Calculated properties

Compound, Symmetry, System, Method, Remark, Result, experimental value
TiSSe, "P6₃mc, #186", "2D sheet, 1 layer", PBE+D3(BJ), -, cleaving energy 0.47 J/m2, -
MnCdO₃, "Pnma, #62", -, r²SCAN+U, -, volumetric mass density 6.94 g/cm3; energy relative to competing phases 83 meV atom⁻¹, -
CaNi, Cmcm, -, r²SCAN, -, volumetric mass density 3.75 g/cm3; E_coh 3.44 eV atom⁻¹; DOS at the Fermi level 0.499 per eV per atom, -
Ga₃Ta₅, "I4/mcm, #140", -, r²SCAN, -, heat of formation -0.33 eV atom⁻¹, "formation enthalpy = -226.4 kJ/mol, or -0.2933 eV/atom (powder, direct synthesis calorimetry at 1373 K)"
RbB₂F₇, "Cm, #8", -, r²SCAN, -, volumetric mass density 2.49 g/cm3; energy relative to competing phases 16 meV atom⁻¹; E_coh 5.06 eV atom⁻¹, -
C₆H₁₂PON₃, "R3m, #160", -, r²SCAN+D4, -, theoretical direct band gap 4.58 eV, -
Ni₂CaP₂, "I4/mmm, #139", -, GGA-PBE, -, electronic DOS in a window of about ±0.2 eV centered on the Fermi energy 0.430 states/eV per atom, -
fluorite-type cobalt disilicide, "Fm-3m, #225", -, GGA-PBE, -, bulk elastic modulus 181 GPa, "CoSi2 (Fm-3m): bulk modulus = 158 GPa (298 K, 660 Å film on Si(100), from fitted C11 and C12, Brillouin scattering)"
Al₇NiVTi, "I4/mmm, #139", no spin, r²SCAN, -, volumetric mass density 4.00 g/cm3; E_coh 4.34 eV atom⁻¹; DOS at the Fermi level 0.259 per eV per atom, -
half-Heusler lithium zinc phosphide, -, -, DFT-LDA, -, atomic volume 14.6 Å³ per atom, volume = 16.08 Å³/atom (diffraction)
TaSiC₂, "R-3m, #166", -, PET-MAD-S 1.6 (machine-learned potential), without LO-TO splitting, top zone-centre optical mode 819 cm^-1, -
KV₃O₁₂SeTe, "P6₃, #173", -, r²SCAN, -, static dielectric constant 13.7, -